Calculations on a Se vacancy defect in tetragonal CuBiOSe in P4/nmm with DD-RSH-CAM (remark: further charges may be stable) yield a transition level ε(+2/0) measured from the VBM of 0.91 eV and a transition level ε(+2/0) measured down from the CBM of 0.35 eV.
With r2SCAN+rVV10, we obtain for tetragonal Bi4Pt3PdBa2 in P-4m2 a PDOS(E_F) of barium 5d orbitals per eV per atom of Ba of 0.48, a PDOS(E_F) of palladium 4d orbitals per eV per atom of Pd of 0.39, a PDOS(E_F) of platinum 5d orbitals per eV per atom of Pt of 0.37, a PDOS(E_F) of bismuth 6s orbitals per eV per atom of Bi of 0.054 and a PDOS(E_F) of bismuth 6p orbitals per eV per atom of Bi of 0.56.
Calculations on monoclinic BiMgS2I in C2/m with DD-r2SCANH yield a computed energy band gap of 2.8 eV.
With r2SCAN meta-GGA, we obtain for orthorhombic AuLaO3 in Pbcm a peak center of the strongest Raman line of 655 cm-1, a percentage of the total Raman spectral area in the strongest line of 39, a scattering efficiency of the most intense Raman band of 1100 ×10⁻⁹ per cm per sr, a Raman scattering efficiency integrated over the whole spectrum of 2700 ×10⁻⁹ per cm per sr and an average electronic contribution to the dielectric constant of 5.26.
With r2SCAN with HSE06 band edges, we obtain for a GaRu/a-ZrO2 stack (remark: a learned potential made the glass; doubtful) a p-type SBH of 3.86 eV.
Calculations on monoclinic Mo2WC3 in Cm with HSE12 yield a computed energy band gap of 0.0 eV.
With PET-MAD-S 1.6 (machine-learned potential), we obtain for Pb5CdSe3S3 in P4/mmm an E_f of -0.7 eV atom⁻¹.
With r2SCAN meta-GGA, we obtain for tetragonal Sn3AuBa in I4mm a plasma frequency along the a axis of 5.3 eV and a c-axis plasma frequency of 2.1 eV.
With HSE06 hybrid DFT, we obtain for Ra2CeRuO6 in Fm-3m a computed energy band gap of 1.9 eV.
With r2SCAN meta-GGA, we obtain for rhombohedral ZnPd2MgSc4 in R-3m a worst-axis ρ_0λ of 16.3 ×10⁻¹⁶ Ω m².
Calculations on trigonal SnIn2MgO6 in P-3m1 with r2SCAN+D3(BJ) yield a lowest optical-branch frequency at the BZ center (negative for an imaginary mode) of 48.80 cm-1.
Calculations on the (20-1) surface of Cu2ZrTe2Se in C2/m (ending in Se over Te, from the bulk band edges) with HSE06 hybrid DFT yield a surface ionization potential of 4.9 eV.
Calculations on trigonal Al2Au3NiHf2 in P3m1 with r2SCAN meta-GGA yield an EFG V_zz (Ni) of 3.28 ×10²¹ V/m², an EFG asymmetry parameter η at the Ni site of 0.00, an absolute value of eQV_zz/h at the nickel nucleus of 12.8 MHz and a highest ν_NQR(Ni) of 6.42 MHz.
With r2SCAN+rVV10, we obtain for monoclinic (C3H5ON2)(NO3) in Cc a compression modulus of 21 GPa.
Calculations on monoclinic Pa2LiNa3Se6 in C2/m with r2SCAN+rVV10 yield a Pa-projected spin moment magnitude from a calculation with spin-orbit coupling of 0.89 Bohr magnetons.
With AFQMC on cohesion (against r2SCAN), we obtain for tetragonal Sr2HCl2F in P4/nmm a change in cohesive energy on going from DFT to auxiliary-field QMC of -0.03 eV atom⁻¹.
Calculations on monoclinic GdBrCl2 in C2/m with r2SCAN+rVV10 yield an energy above hull (E_hull) of 52 meV atom⁻¹, a crystal binding energy relative to isolated atoms of 4.55 eV atom⁻¹ and a mass per unit volume of 3.96 g/cm^3.
In the lab, ZnS (F-43m) shows a static permittivity of 8.9 (300 K, oscillator fit to infrared reflectivity). Calculations on wurtzite ZnS in P6_3mc with revPBE+D3 yield a total (electronic + ionic) dielectric constant of 8.
With r2SCAN+U, we obtain for monoclinic Ca2V(HPO4)2(PO4)·H2O in C2/c a hole effective density of states (Nv) at 300 K of 9.2e+20 per cm³, a VB1–VB2 splitting in the spin channel of the VBM of 0.00 eV and an absolute energy difference between the majority- and minority-spin VBMs of 1.46 eV.
Calculations on orthorhombic VMnF4 in Cmmm with r2SCAN+U yield a total magnetic moment per atom of 0.3 μ_B/atom.
With r2SCAN meta-GGA, we obtain for the (10-11) facet of hexagonal GaV4C3 in P6_3/mmc (top layer Ga (out of VGa), then V, V, C, VC, Ga (out of VGa), C, V (out of VGa), V, V (out of VC), V, C, C, C and VC) an E_vac − E_F of 4.2 eV.
With DFT (PBEsol), we obtain for Al5P4As in I-4m2 a computed energy band gap of 1.4 eV.
In experiments on In2S3 (I41/amd), the band gap is 1.96 eV. Calculations on hexagonal In2S3 in P6_1 with r2SCAN with spin–orbit coupling yield a r²SCAN energy gap with spin-orbit interaction of 2.17 eV.
Calculations on conduction electrons in M-type TaLuO4 in C2/c with r2SCAN with spin–orbit coupling yield a Seebeck coefficient S at T = 600 K and doping concentration 1e+18 cm⁻³ of -749 μV/K, a Seebeck coefficient S at T = 600 K and doping concentration 1e+19 cm⁻³ of -551 μV/K, a Seebeck coefficient S at T = 600 K and doping concentration 1e+20 cm⁻³ of -354 μV/K and a Seebeck coefficient S at T = 600 K and doping concentration 1e+21 cm⁻³ of -167 μV/K.
Calculations on rhombohedral Hf3C2 in R3m with HSE06 hybrid DFT yield a computed energy band gap of 0.0 eV.
With r2SCAN+rVV10, we obtain for orthorhombic PdMgBa in Cmcm an unscreened Drude plasma frequency ħω_p of 3.33 eV, a smallest principal Drude plasma energy ħω_p of 2.67 eV, a position of the lowest plasmon resonance of 7.41 eV, a Q_LSP (−ε′/ε″) at 633 nm of 0.61, a solar energy absorption of an opaque layer of 40 % and a daylight transmission at 10 nm thickness of 40 %.
With MS1, we obtain for hexagonal ZnCsP in P-6m2 a hole effective mass (harmonic mean over directions) of 0.249 m₀.
Calculations on trigonal Zn2Au2Ba3As4 in P-3m1 (-1.5% [1-100] uniaxial strain) with DFT (PBEsol) (remark: without LO-TO splitting) yield a highest-frequency Γ mode without LO–TO splitting of 195 cm-1.
Calculations on orthorhombic VCrO4 in Imma with r2SCAN+U yield a nearest-neighbour V–O distance of 1.69 Å and a nearest-neighbour Cr–O distance of 1.97 Å.
Measurements on In2Cu2SiS6 (monoclinic) find a density of 4.2342 g/cm³ (X-ray density). Calculations on monoclinic In2Cu2SiS6 in Cc with r2SCAN meta-GGA yield an energy above hull (E_hull) of 47 meV atom⁻¹, a crystal binding energy relative to isolated atoms of 3.81 eV atom⁻¹ and a mass per unit volume of 4.19 g/cm^3.
With r2SCAN meta-GGA, we obtain for trigonal Pt2TaB in P-3m1 a mass per unit volume of 17.67 g/cm^3, an energy above the lowest-energy combination of other phases of 169 meV atom⁻¹, a crystal binding energy relative to isolated atoms of 6.93 eV atom⁻¹ and a density of states at the Fermi level of 0.46 per eV per atom.
With r2SCAN meta-GGA, we obtain for tetragonal Ru2La3B2N3 in I4/mmm a C11 of 233 GPa, a C12 of 150 GPa, a C13 of 116 GPa, a C33 of 277 GPa, a C44 of 71.4 GPa and a C66 of 76.6 GPa.